DFT results

NpBC (Cmcm); DFT (r2SCAN); maximum local moment m_max 2.68 μB; saturation magnetisation μ_0M_s 0.00 T; magnitude of the spin polarization at the Fermi level 0.00 %; energy advantage of parallel spin alignment over the best alternative arrangement -65 meV per magnetic atom
Fm-3m scandium monosulfide (100)/Pnma yttrium scandate (100) interface; r²SCAN+rVV10 with HSE06 band edges (remark: this method failed a lab check: a barrier's change between two metals on one substrate); n-type barrier height 1.70 eV; p-type barrier height 4.61 eV
Ba5Nb2O9(O2) (C2/c); DFT (r2SCAN); average Bader charge of Ba 1.59 e; average Bader charge of Nb 2.77 e; average Bader charge of O -1.23 e
CdI2-type CaI2 (P-3m1), sheet, 2 layers; HSE06+D3; cleavage energy Ecl 0.1 J m-2
MgCN2 (R-3m); HSE06+BSE; binding energy of the lowest zero-momentum exciton 1.447 eV; n(589 nm) with excitonic effects 1.941
C10H11N3OS (P-1); r²SCAN+rVV10; S quadrupolar coupling constant CQ (absolute value) 34.8 MHz; highest-frequency S NQR line 18.9 MHz
Zr2Ir3In2 (R-3m); DFT (r2SCAN); D(EF) 0.27 per eV per atom
FrCu3O2 (P-3m1); r²SCAN shifted to the HSE06 gap; ordinary-ray index of refraction at a wavelength of 589 nm 2.32; nc(589 nm) 1.90
CuAsO4 (C2/m); r²SCAN+rVV10; bulk elastic modulus 52 GPa
Na2MgSiO4 (Pc); DFT (r2SCAN) (remark: signs depend on the cell's orientation); second harmonic generation (SHG) coefficient d11 0.35 pm/V; second harmonic generation (SHG) coefficient d32 0.20 pm/V; second harmonic generation (SHG) coefficient d31 -0.17 pm/V; second harmonic generation (SHG) coefficient d33 -0.10 pm/V; second harmonic generation (SHG) coefficient d12 -0.09 pm/V; second harmonic generation (SHG) coefficient d13 -0.06 pm/V
Li5AlSi2O8 (C2); DFT (r2SCAN); ΔE_hull 17 meV per atom; atomisation energy per atom 5.50 eV/atom; mass density 2.52 g/cm³
CaAlGeN3 (P21); DFT (r2SCAN); net magnetization 0.0 μ_B/atom
C15H13ClN2O2S (P-1); r²SCAN+rVV10; shortest H–N bond length 1.02 Å; shortest C–H bond length 1.08 Å; shortest C–O bond length 1.23 Å; shortest C–N bond length 1.34 Å; closest C–C contact distance 1.38 Å; shortest C–S bond length 1.68 Å
arsenopyrite-type FeAsTe, at 300 K; DFT (r2SCAN); phononic part of the thermal conductivity 18 W m⁻¹ K⁻¹; kL (no isotope scattering) 18 W m⁻¹ K⁻¹; lattice thermal conductivity κL for 100 nm grains 8.9 W m⁻¹ K⁻¹; lattice thermal diffusivity 8.3 mm²/s; isochoric heat capacity per unit volume 2.12 MJ/(m³ K); Cv-weighted anharmonic phonon linewidth as % of frequency 0.35
WP2 (Cmc21); DFT (r2SCAN); room-temperature resistivity 34 micro-ohm cm
Ba2BiInS5 (Cmc21), on the r2SCAN+rVV10 structure; r²SCANh; calculated direct band gap 2.81 eV
BaCu4As2 (R-3m); DFT (r2SCAN); average volume per atom 18 Å3/atom [measured: volume = 18.09 Å³/atom (diffraction)]
Tl2PuF6 (Immm); r²SCAN+U; E_f -3.1 eV/atom
Sr3Pt3Al (Cmcm); DFT (r2SCAN); number of electrons in occupied 5d states per Pt atom 9.3; Pt 5d-band center vs. EF (occupied states) -3.19 eV; number of electrons in occupied 3p states per Al atom 2.4; Al 3p-band center vs. EF (occupied states) -3.04 eV
hexagonal antiperovskite Ba3BiN(21-30) surface; DFT (r2SCAN) (remark: perhaps lowered by a distortion); surface energy per unit area 0.5 J m-2
Ba3Cr2O6 (R-3c); r²SCAN+U; first-order pressure coefficient of the electronic gap 15.6 meV/GPa; calculated band gap volume deformation potential -1.79 eV; calculated dE_g^dir/d ln V -0.42 eV; logarithmic volume derivative of the magnetic moment 0.23; incompressibility K 114 GPa
monoclinic ZrO2 (P21/c), complex of a substitutional yttrium impurity at the zirconium site and a substitutional chlorine impurity at the oxygen site; hybrid DFT (HSE06); total magnetic moment in charge state +4 0 μB; total magnetic moment in charge state 0 0 μB; total magnetic moment in charge state -1 1 μB
Mn2VSbO6 (P21/c), at 300 K; r²SCAN+U; 50% thermal conductivity accumulation frequency 66 cm-1; 90% thermal conductivity accumulation frequency 235 cm-1
LaCo5P3 (Cmcm); r²SCAN with spin–orbit coupling; spin-only magnetisation 0.32 T
SrCu2Ga2 (I4/mmm); DFT (r2SCAN); ε2 at 3 eV excluding the intraband (Drude) term 4.5; ε2 at 5 eV excluding the intraband (Drude) term 5.9
K2CdPb (Cmcm); DFT (r2SCAN); second-order elastic constant C11 29.3 GPa; second-order elastic constant C12 5.3 GPa; second-order elastic constant C13 5.0 GPa; second-order elastic constant C22 28.0 GPa; second-order elastic constant C23 13.0 GPa; second-order elastic constant C33 24.1 GPa
columbite-type MgV2O6, at 300 K; DFT (r2SCAN); 50% thermal conductivity accumulation frequency 87 cm-1; 90% thermal conductivity accumulation frequency 263 cm-1
CaMgAsCl (R-3m), at 1.5 GPa; HSE06+D3; frequency of the lowest Γ-point optical mode (negative values denote imaginary frequencies) 76.64 cm-1
RbYbO2 (R-3m); DFT (r2SCAN); net magnetization 0.2 μ_B/atom
MnSn3(PO4)4 (Pm); r²SCAN+U shifted to the HSE06 gap; refractive index extrapolated to infinite wavelength 1.79; high-frequency dielectric constant ε∞ 3.19; index of refraction at 589 nm 1.83; long-wavelength refractive-index anisotropy 0.023; birefringence at 589 nm 0.042; threshold energy for direct absorption of 1 per micrometer 2.98 eV
K8Ag8Bi7GaCl40 (P-1); HSEsol; E_f -1.2 eV/atom
Al2Zr2O7 (Fd-3m); DFT (r2SCAN); E_f -2.8 eV/atom